Simulation summary

[r²SCAN with spin–orbit coupling] TeS2 [C2], electrons (remark: The undoped crystal's own electrons and holes change the coefficient by 10 μV/K or more up to 10¹⁸ per cm³ at 900 K, and the second set's often at heavier doping and lower temperature too. Those values hang on the gap, and on giving electrons and holes the same relaxation time. r2SCAN usually makes a gap too narrow. HSE06 gives these bands a gap of 1.77 eV): Seebeck coefficient at 300 K and a carrier concentration of 1e+18 cm⁻³ = -494 μV/K, Seebeck coefficient at 300 K and a carrier concentration of 1e+19 cm⁻³ = -301 μV/K, Seebeck coefficient at 300 K and a carrier concentration of 1e+20 cm⁻³ = -143 μV/K, Seebeck coefficient at 300 K and a carrier concentration of 1e+21 cm⁻³ = -58 μV/K
[r²SCAN] Sc5Ir2 intermetallic [C2/c, monoclinic]: Fermi-level DOS projected onto Sc 3d orbitals (per eV per Sc atom) = 0.92, Fermi-level DOS projected onto Ir 5d orbitals (per eV per Ir atom) = 0.13
[r²SCAN shifted to the HSE06 gap] Ra2UO2(PO4)2 [C2/m, monoclinic]: index of refraction along b at a wavelength of 589 nm = 1.71, RI at 589 nm (almost normal to the bc plane) = 1.72, refractive index n for 589 nm light polarised at 8° to the c axis = 1.78
[r²SCAN+rVV10] Ag2CdSiTeSe3 [Cm, monoclinic]: density-of-states mass of conduction electrons = 0.12 mₑ, N_c at 300 K = 1.1e+18 per cm³, energy separation to the next conduction band = 1.45 eV, hole mass = 0.82 mₑ, hole DOS mass m_dh = 2.2 mₑ, effective density of states in the valence band at 300 K = 8.2e+19 per cm³
[r²SCAN] CaB2O4-I: volume = 11.0 A^3/atom; vs expt.: volume 10.98 Å³/atom (diffraction)
[r²SCAN] ThCrB4 (thorium chromium boride) [Pbam, orthorhombic]: bulk modulus = 214 GPa
[r²SCAN+rVV10] MnIn2Se3S [P1, triclinic]: hull distance = 24 meV per atom, energy of cohesion = 3.62 eV atom⁻¹, calculated density = 4.89 g/cm³
[HSE] LiFeSe2 [P42/mcm]: calculated energy band gap = 1.55 eV
[r²SCAN+rVV10] Zn(C2NF3)2(AsF6)2 [P2_1/c, monoclinic]: phonon contribution to the Helmholtz free energy (T = 50 K) = 83 meV per atom, phonon contribution to the Helmholtz free energy (T = 100 K) = 79 meV per atom, phonon contribution to the Helmholtz free energy (T = 200 K) = 66 meV per atom, phonon contribution to the Helmholtz free energy (T = 298 K) = 46 meV per atom, phonon contribution to the Helmholtz free energy (T = 600 K) = -50 meV per atom, phonon contribution to the Helmholtz free energy (T = 1000 K) = -229 meV per atom
[HSE] K2Nd(NO3)5·2H2O [Fdd2], (110) surface, ending in O (out of O3H) over O, NO (out of NO2), half a plane of N, O (out of NO2), OH, O2H, K, NO2, O2H (out of O3H) and O2H, from the bulk band edges (remark: 4f levels left out): conduction band minimum below the vacuum level = 3.07 eV
[HSE] TlAlPAs [Cc, monoclinic]: calculated energy band gap = 1.14 eV
[r²SCAN] Rh2HfGe (rhodium hafnium germanide) [Cmcm, orthorhombic]: λ at the reflectance dip = 390 nm, R at the reflectance dip = 41 %
[r²SCAN] BaSr2In intermetallic [P4mm, tetragonal] (remark: metallic, and in good metals electrons carry most of the heat): B/G = 1.41, longitudinal speed of sound = 2.89 km/s, v_t = 1.74 km/s, mean sound speed = 1.93 km/s, Debye temperature θ_D = 158 K, κ_min = 0.27 W/(m·K)
[r²SCAN] Ni2AuSe4 (nickel gold selenide) [P-1, triclinic]: formation energy = -0.21 eV atom⁻¹
[HSE] BaAgAlAs2 (barium silver aluminum arsenide) [Cccm, orthorhombic]: ω_max(Γ) in HSE06 without LO-TO splitting = 371 cm⁻¹, integrated molar absorption coefficient of the strongest IR line at the HSE06 level = 531 km/mol per formula unit, summed intensity of all IR-active modes per unit volume with the HSE06 hybrid functional = 13.08 km/mol per Å³, fraction of the total IR intensity in the strongest line (HSE06) = 33 %, HSE06 frequency of the most intense IR mode = 256 cm⁻¹
[r²SCAN] SnO2 (tin oxide) [Pbcn, orthorhombic]: mean linear CTE at 300 K = 4.0 10⁻⁶/K, average linear thermal expansion coefficient between 300 and 1000 K = 5.3 10⁻⁶/K, coefficient of thermal expansion at 300 K in the full quasiharmonic approximation = 4.1 10⁻⁶/K, thermodynamic Gruneisen parameter (300 K) = 0.90, rate of pressure rise with temperature at constant volume at 300 K = 2.3 MPa/K, ZPE-induced relative change in equilibrium volume = 0.62 % of volume; vs expt.: SnO2 (rutile, P42/mnm): Grüneisen parameter 0.892 (298 K, thermodynamic, from measured expansion, bulk modulus and heat capacity); SnO2 (tetragonal, P42/mnm): linear thermal expansion coefficient 3.37 10⁻⁶/K (298 to 773 K)
[r²SCAN+rVV10 and r²SCAN] Nb3TeI7 [P3m1, trigonal] (remark: signs depend on the cell's orientation): piezoelectric strain constant d15 = 4.1 pC/N, piezoelectric strain constant d22 = 2.0 pC/N, piezoelectric strain constant d31 = -0.8 pC/N, piezoelectric strain constant d33 = 8.2 pC/N
[r²SCAN] LaPd2Ga2 intermetallic [I4/mmm, tetragonal] (remark: metallic, and in good metals electrons carry most of the heat): B/G = 4.77, longitudinal speed of sound = 3.92 km/s, v_t = 1.59 km/s, mean sound speed = 1.80 km/s, Debye temperature θ_D = 198 K, κ_min = 0.54 W/(m·K); vs expt.: LaPd2Ga2 (Cmme): Debye temperature 174 K (calorimetric, T^3 term of the low-temperature heat capacity)
[r²SCAN] Ag3AuSe2 (silver gold selenide) [R32, rhombohedral]: electron band mass = 0.41 mₑ
[r²SCAN+rVV10] MgBeTe2 (magnesium beryllium telluride) [Pmn2_1, orthorhombic]: phonon contribution to the Helmholtz free energy (T = 50 K) = 39 meV per atom, phonon contribution to the Helmholtz free energy (T = 100 K) = 34 meV per atom, phonon contribution to the Helmholtz free energy (T = 200 K) = 15 meV per atom, phonon contribution to the Helmholtz free energy (T = 298 K) = -14 meV per atom, phonon contribution to the Helmholtz free energy (T = 600 K) = -144 meV per atom, phonon contribution to the Helmholtz free energy (T = 1000 K) = -374 meV per atom
[PET-OMat-S+D3(BJ) (machine-learned potential)] ordered In0.5Ga0.5SeI [Cm, monoclinic], biaxial ε_∥ = +1.5%, (010) plane: lowest optical-branch frequency at the BZ center (negative for an imaginary mode) = 26.69 cm⁻¹
[r²SCAN] NaBaNiH3 (sodium barium nickel hydride) [P6_3/mmc, hexagonal]: V_zz(Na) = 0.37 ×10²¹ V/m², η of the EFG at Na = 0.00, abs(C_Q) for Na = 0.936 MHz, highest-frequency Na NQR line = 0.468 MHz, V_zz(Ba) = 15.0 ×10²¹ V/m², η of the EFG at Ba = 0.00
[r²SCAN+rVV10] L11 AgSbTe2: D(E_F) with spin-orbit interaction = 0.25 per eV per atom
[r²SCAN shifted to the HSE06 gap] Lu2Ge2O7 [P-1]: photon energy at which the direct absorption coefficient reaches 1 μm⁻¹ = 5.51 eV, calculated onset–gap separation (E_onset − E_gap) = 0.20 eV, photon energy at which the direct absorption coefficient reaches 10 μm⁻¹ = 6.69 eV, α at 589 nm (direct transitions only) = 0.00 per μm, ideal PCE at 0.5 μm absorber thickness (direct transitions only) = 0.0 %